First-principles data

[DFT-r2SCAN] rhombohedral AuCaBa2 [R3m, #160], Rb atom occupying a Ba lattice site (12-fold site), 25% Rb substitution: lattice constant a = 4.560 Å, lattice constant c = 33.38 Å, mean distance from the doped site to its 12 nearest neighbours = 4.716 Å, change in volume per atom = 4.581 %
[DFT-r2SCAN] trigonal Mn2PbF6 [P-31m, #162], ferromagnetically ordered: lattice constant a = 5.575 Å, lattice constant c = 5.166 Å, density = 5.149 g/cm³, mean distance to the nearest neighbour = 2.155 Å
[DFT-PBEsol] triclinic InAu [P-1, #2]: lattice constant a = 3.745 Å, lattice constant b = 4.905 Å, lattice constant c = 5.360 Å, density = 12.26 g/cm³, mean distance to the nearest neighbour = 2.774 Å
[HSE06+D3] rhombohedral CGa4Cl6O [R3m, #160], at p = 1 GPa: lattice constant a = 12.18 Å, lattice constant c = 6.937 Å, density = 2.903 g/cm³, mean distance to the nearest neighbour = 1.985 Å
[DFT-r2SCAN] orthorhombic PdGd [Cmcm, #63]: lattice constant a = 3.796 Å, lattice constant b = 10.709 Å, lattice constant c = 4.536 Å [experiment: a = 3.736, b = 10.55, c = 4.548 Å (diffraction, on the paper's own axes)]
[rVV10] monoclinic AsP [P2/m, #10]: lattice constant a = 4.298 Å, lattice constant b = 3.635 Å, lattice constant c = 5.712 Å, density = 4.047 g/cm³, mean distance to the nearest neighbour = 2.352 Å, β of the conventional cell = 103.2 °
[DFT-HSE06] alpha-Si3N4, Pt atom occupying a Si lattice site (site 1 of 2), 1 of 12 replaced: lattice constant a = 7.771 Å, lattice constant c = 5.642 Å, mean distance from the doped site to its 4 nearest neighbours = 1.983 Å, change in volume per atom = 2.760 %
[DFT-r2SCAN] HfNb2Sb [Cmcm]: lattice constant a = 4.399 Å, lattice constant b = 20.21 Å, lattice constant c = 3.609 Å, density = 10.06 g/cm³, mean distance to the nearest neighbour = 2.844 Å, shortest distance between two atoms = 2.814 Å